How well do first-principles methods describe TlAgTe (Pnma)?

Volume. Calculations give 28.85 Å³/atom with DFT-PBE, 29.78 Å³/atom with optB88-vdW, 28.54 Å³/atom with PET-MAD-S 1.6 (machine-learned potential), 26.82 Å³/atom with DFT-PBEsol, 29.42 Å³/atom with MACE-MPA-0 (machine-learned potential), 29 Å³/atom with SevenNet-0 (machine-learned potential), 27.69 Å³/atom with r2SCAN+rVV10, 28.37 Å³/atom with r2SCAN+SOC, 26.41 Å³/atom with DFT (LDA), 28.96 Å³/atom with PET-OMat-S (machine-learned potential), 29.31 Å³/atom with SevenNet-l3i5 (machine-learned potential), 27.15 Å³/atom with HSEsol, 28.5 Å³/atom with DFT (r2SCAN) and 28.72 Å³/atom with hybrid DFT (HSE06). In the lab it is 27.63 Å³/atom (diffraction) and 27.44 Å³/atom (diffraction).

Formation energy. Calculations give -0.168 eV/atom with DFT-PBEsol, -0.211 eV/atom with optB88-vdW, -0.262 eV/atom with DFT (r2SCAN), -0.292 eV/atom with hybrid DFT (HSE06), -0.232 eV/atom with PET-OMat-S (machine-learned potential), -0.253 eV/atom with HSEsol, -0.282 eV/atom with PET-MAD-S 1.6 (machine-learned potential), -0.243 eV/atom with r2SCAN+rVV10, -0.241 eV/atom with MACE-MPA-0 (machine-learned potential), -0.248 eV/atom with SevenNet-0 (machine-learned potential) and -0.214 eV/atom with DFT-PBE. Experiment gives -63.6 kJ/mol, or -0.22 eV/atom (formation enthalpy, 298 K, EMF) and -62.8 kJ/mol, or -0.217 eV/atom (formation enthalpy, 298 K, EMF).

Entropy at 300 K. Calculations give 172.2 J/(K mol AgTlTe) with PET-OMAD-S (machine-learned potential), 176.5 J/(K mol AgTlTe) with DFT (r2SCAN) and 170.5 J/(K mol AgTlTe) with DFT-PBEsol. In the lab it is 178.7 J/(mol K) (standard entropy, 298 K, EMF) and 168.8 J/(mol K) (standard entropy, 298 K, EMF against temperature).